Computed values

Q: What does r2SCAN+U give for monoclinic KUTiO5 in C2/c?
A: The volume is 16.5 Å³ per atom.

Q: What does PET-OMAD-S+D3(BJ) (machine-learned potential) give for hexagonal HfS2 (hafnium disulfide) in P-6m2?
A: The volume is 20.6 Å³ per atom.

Task: estimate the HSE06+D3 result for monoclinic CHN5O3 in Cc.
Answer: volume 11.3 Å³ per atom
As measured, it has a volume of 11.22 Å³/atom (173 K, diffraction).

Task: estimate the r2SCAN+rVV10 result for Rb2SCl4 in I4/mmm.
Answer: volume 31.3 Å³ per atom

Task: estimate the r2SCAN result for trigonal LaYZn2In2 in P-3m1.
Answer: volume 24.3 Å³ per atom

Task: estimate the r2SCAN result for hexagonal LaAl4Si3 in P-6m2.
Answer: volume 19.2 Å³ per atom

Task: estimate the r2SCAN+D3(BJ) result for Sn2Ta2SSe7 in P3m1.
Answer: volume 23.8 Å³ per atom

Task: estimate the r2SCAN+rVV10 result for triclinic C13H8ClNO3 in P-1.
Answer: volume 10.3 Å³ per atom

Q: What does PBE0 give for monoclinic IrCuS4 in P2/m?
A: The volume is 17.7 Å³ per atom.

Q: What does r2SCAN give for MoPt in P4/mmm?
A: The volume is 15.2 Å³ per atom.

Q: What does r2SCAN give for Cu2Ga in P21/m (no spin)?
A: The volume is 12.5 Å³ per atom.

Q: What does r2SCAN give for a substitutionally disordered alloy of Ir0.746Cu0.254 in Fm-3m?
A: The volume is 13.7 Å³ per atom.

Q: What does r2SCAN+U give for orthorhombic Tl2PuF6 in Immm?
A: The volume is 18.6 Å³ per atom.

Q: What does HSE06+D3 give for tetragonal TiCl4 (titanium(IV) chloride) in I-42m?
A: The volume is 32.5 Å³ per atom.
Measurements on TiCl4 (P21/c) find a volume of 29.62 Å³/atom (150 K, diffraction).

Q: What does r2SCAN+rVV10 give for Am3AsSe2 in Immm?
A: The volume is 26.6 Å³ per atom.

Q: What does r2SCAN give for orthorhombic In4SnPb3 in C222?
A: The volume is 28.5 Å³ per atom.

Task: estimate the PET-OMat-S (machine-learned potential) result for MgBeAsH in P3m1.
Answer: volume 13.1 Å³ per atom

Q: What does r2SCAN give for K3In2Br5 in I4/mmm?
A: The volume is 36.2 Å³ per atom.

Q: What does r2SCAN give for tetragonal GaAlTeO6 in P42nm?
A: The volume is 10.0 Å³ per atom.

Task: estimate the r2SCAN+rVV10 result for triclinic GaIF in P-1.
Answer: volume 27.7 Å³ per atom

Task: estimate the r2SCAN result for V5Ga4 in I4/mmm.
Answer: volume 14.1 Å³ per atom

Q: What does r2SCAN give for rhombohedral Sc4CoPd2Zn in R-3m?
A: The volume is 17.5 Å³ per atom.

Task: estimate the r2SCAN result for tetragonal CoGe2 (cobalt digermanide) in P42/mnm ((001) biaxial strain, ε = +3%).
Answer: volume 17.0 Å³ per atom

Q: What does r2SCAN give for rhombohedral Nb2PtCo3 in R-3m (uniaxial strain ε = +1% along [1-100])?
A: The volume is 13.5 Å³ per atom.